First-principles data

DFT-HSE06 run on ScAl2N3 (space group I-4m2), +1% uniaxial strain along [001] finished: computed smallest direct gap = 3.603 eV
DFT-r2SCAN run on TiTaRu2 intermetallic (space group Fm-3m), (221) slab finished: work function = 4.1 eV
r2SCAN+rVV10 run on PtRhTe2 (platinum rhodium telluride) (space group R3m) finished: nearest neighbours (Rh–Te) = 2.56 Å, nearest neighbours (Pt–Te) = 2.58 Å
r2SCAN+rVV10 run on Pmn21 Cu3AsS4(010) on Fm-3m GeTe(111) finished: work of separation = 0.44 J/m², shortest distance across = 2.17 Å, interface dipole = 0.65 eV
DFT-HSE06 run on CaMgSbH (space group P4/nmm) finished: lowest optical phonon at the zone centre (negative if imaginary) = 88.32 cm⁻¹
DFT-r2SCAN run on Nb2Ru3Pd3 intermetallic (space group Pmmm) finished: bulk modulus = 253 GPa
r2SCAN+rVV10 shifted to the HSE06 gap run on NiP2Se6 (space group C2) finished: computed onset above band gap = 0.24 eV, onset of direct absorption at 10 per μm = 1.16 eV, direct absorption at 589 nm = 40 per μm, efficiency of an ideal solar cell 0.5 μm thick by direct absorption = 19.5 %
r2SCAN+rVV10 run on lithium hexafluorozirconate (10-10) [P-31m]/aluminum fluoride (11-20) [R-3c] stack, lattice match 3 finished: work of separation = 0.794 J/m², shortest distance across = 1.77 Å, interface dipole = -2.82 eV
r2SCAN+rVV10 run on calcium oxide (100) [Fm-3m]/strontium titanate (100) [Pm-3m] stack finished: work of separation = 1.27 J/m², shortest distance across = 2.14 Å, interface dipole = -2.45 eV
r2SCAN+rVV10 run on InSb2O6 (space group P-31m) finished: net moment = 0.0 μB per atom
PET-OMAD-S (machine-learned potential) run on In5SbAs4 (space group I4/mmm), at 1 GPa finished: volume = 23 Å³ per atom
r2SCAN+U run on CoPtSbO6 (space group P-31c) finished: states at Fermi level with spin-orbit coupling = 0.44 per eV per atom
r2SCAN+U+rVV10 run on dittmarite-type NH4NiPO4·H2O finished: Curie Weiss temperature = -19 K
HSE12s run on C15H7Cl2N4O2 (space group P2_1/c) finished: computed smallest direct gap = 0.490 eV, hole mass (harmonic mean over directions) = 1.121 m_e
r2SCAN + spin-orbit coupling run on BaAs2 (barium arsenide) (space group Pc) (remark: The undoped crystal's own electrons and holes change the coefficient by 10 μV/K or more up to 10¹⁹ per cm³ at 600 K and up to 10²⁰ at 900 K, and the second set's often at heavier doping and lower temperature too. Those values, of which some even have their sign reversed, hang on the gap, and on giving electrons and holes the same relaxation time. r2SCAN usually makes a gap too narrow. HSE06 gives these bands a gap of 0.82 eV) finished: undoped conductivity over relaxation time (300 K) = 0.00010 ×10¹⁸ per Ω m s, undoped conductivity over relaxation time (600 K) = 0.045 ×10¹⁸ per Ω m s, undoped conductivity over relaxation time (900 K) = 0.41 ×10¹⁸ per Ω m s
r2SCAN+rVV10 run on HgCd2Te3 (space group Cmc21), (010) surface finished: surface energy = 0.3 J/m²
DFT-r2SCAN run on Zr4CoGa3 intermetallic (space group Pmm2) finished: log moment slope with log volume = 2.64, hydrostatic bulk modulus = 121 GPa
DFT-r2SCAN run on Si(110)/NiSi2(110) heterointerface with As atoms occupying Si sites, sheet concentration of 1.59×10¹⁴ atoms/cm² (remark: a nearly equal site gives another shift; an idealized interface; this method failed its lab check) finished: electron barrier = 0.08 eV, hole barrier = 0.70 eV
DFT-r2SCAN run on MgIn5 intermetallic (space group C2/m) finished: mean Bader basin volume (Mg) = 9.2 Å³, mean Bader basin volume (In) = 28.3 Å³
DFT-r2SCAN run on Sr2GaSi (space group Amm2) finished: permittivity at 633 nm (ε1) = 6.3, permittivity at 633 nm (ε2) = 17
r2SCAN with HSE06 band edges run on Sc2Se3 (scandium selenide) (space group Fddd), aluminum on the scandium site (Al(Sc)), 16g position, fractional coordinates 0.12, 0.12, 0.04, growth environment where the defect forms most readily finished: formation energy with Fermi level in mid gap = 0.54 eV
DFT-r2SCAN run on Rb3PuF6 (rubidium plutonium fluoride) (space group P2_1/c) finished: electron density of states mass = 26 m_e, effective density of conduction states at 300 K = 3.2e+21 per cm³, distance to the next conduction band of its spin = 0.00 eV, distance to the conduction bottom of the other spin = 0.44 eV, hole density of states mass = 27 m_e, effective density of valence states at 300 K = 3.6e+21 per cm³
r2SCAN+rVV10 run on InZr2S4 (indium zirconium sulfide) (space group P2/m) finished: electrons per atom (filled shells, In 5s) = 1.8, band centre from the Fermi level (filled shells, In 5s) = -3.83 eV, electrons per atom (filled shells, In 5p) = 1.0, electrons per atom (filled shells, Zr 4d) = 2.7, electrons per atom (filled shells, S 3p) = 4.6, band centre from the Fermi level (filled shells, S 3p) = -3.95 eV
DFT-r2SCAN run on ScFe6Ge6 (scandium iron germanide) (space group P6/mmm) finished: volume = 14 Å³ per atom [experiment: volume = 13.66 Å³/atom (diffraction)]